Compound, Space group, Case, experiment, Functional, Remark, Result
Ti₄Sb₃, I-43d, -, -, r2SCAN, -, computed energy gap 0.00 eV
ordered Hg₀.₂Cd₀.₈Se₀.₂Te₀.₈, R3m, under biaxial strain of +1.5% in the (0001) plane, -, Stillinger-Weber (force field), -, lowest Γ-point phonon frequency excluding acoustic modes (imaginary reported as negative) 28.26 cm^-1
HfZnGa₂, P4/mmm, -, -, PBEsol, -, atomic volume 15.9 Å3/atom
MgCuP, Pnma, S_{P} defect, -, r2SCAN with HSE06 band edges, further charges may be stable, transition level ε(+/0) measured from the VBM 0.48 eV; transition level ε(+/0) measured down from the CBM 0.01 eV
Co₂Ni, Cmcm, -, -, PBEsol, -, resistivity ρa at room temperature 2.2 micro-ohm cm; c-axis resistivity at room temperature 3.2 micro-ohm cm
Y₂CN₂O₂, P-3m1, -, -, r2SCAN, without LO-TO splitting, highest optical phonon frequency at Γ 2136 cm^-1
Ag3(SeO4)F, P-43m, electrons, -, r2SCAN+SOC, "The undoped crystal's own electrons and holes change the coefficient by 10 μV/K or more up to 10¹⁸ per cm³ at 600 K and up to 10¹⁹ at 900 K, and the second set's often at heavier doping and lower temperature too. Those values hang on the gap, and on giving electrons and holes the same relaxation time. r2SCAN usually makes a gap too narrow. HSE06 gives these bands a gap of 1.97 eV", thermopower at room temperature for a doping level of 1e+18 cm⁻³ -356 μV K⁻¹; thermopower at room temperature for a doping level of 1e+19 cm⁻³ -171 μV K⁻¹; thermopower at room temperature for a doping level of 1e+20 cm⁻³ -49 μV K⁻¹
Be₂GeCN₄, I-4, -, -, r2SCAN, -, incompressibility 257 GPa
KHBr₂, I4/mcm, -, -, PBEsol, -, CBM effective mass 0.34 m0
GaCr₂Se₄, Fd-3m, -, -, r2SCAN+SOC, -, Cr orbital magnetic moment (spin quantization axis along a) -0.007 μB; Se orbital magnetic moment (spin quantization axis along a) 0.003 μB
LiMnIn₂Br₅, Cmc2₁, -, -, r2SCAN+U+rVV10, -, computed energy gap 1.94 eV
In2AlSb3, I-4m2, (112) surface, -, r2SCAN, -, specific surface energy 0.62 J/m2
Sr₂LaSi₄, Immm, -, -, r2SCAN, -, G 42 GPa; tensile modulus 101 GPa
TiSb2 on InP(001), -, -, -, r2SCAN, -, interface energy 0.80 J/m2
Mo₃Os gate on a-Al₂O₃, -, -, -, r2SCAN with HSE06 band edges, a learned potential made the glass; doubtful, hole barrier height 4.448 eV
Sr₂SiO₄, I4/mmm, -, -, PBEsol, without LO-TO splitting, highest optical phonon frequency at Γ 611 cm^-1
"F-43m InAs(110) on Pm-3m BaZrO3(100), fit 3", -, -, -, r2SCAN+rVV10 with HSE06 band edges, -, VBO (InAs relative to BaZrO₃) 2.07 eV; CBO (InAs relative to BaZrO₃) -2.32 eV
Ta₂Cd, I4/mmm, -, -, PBEsol, -, lowest Γ-point phonon frequency excluding acoustic modes (imaginary reported as negative) 144.4 cm^-1
Pb3Sn2S5, Immm, -, -, HSE12s+SOC, doubtful: the gap is so narrow that the bands may be crossed or inverted, computed smallest direct gap 0.015 eV
MgZrIrCo, F-43m, "Ni_{Co} defect, 1 out of 8", -, PBEsol, "doubtful: the cells may be in different spin or electronic states, so their differences needn't come from the stated change", ΔE_sub -0.25 eV
Fe₃Ru, P4/mmm, -, -, r2SCAN, -, ρλ product along the least favorable axis 12.3 ×10⁻¹⁶ Ω m²; current spin polarization 19 %
Gd2O3, C2/m, -, "Gd2O3 (Ia-3): highest zone-centre phonon = 569 cm⁻¹ (powder, Raman)", r2SCAN, without LO-TO splitting, highest optical phonon frequency at Γ 602 cm^-1
huntite-type ErFe₃(BO₃)₄, R32, -, -, r2SCAN+U, -, ΔE to next VB (same spin) 0.12 eV
SrPdP, Pmc2₁, -, -, r2SCAN, -, computed energy gap 0.10 eV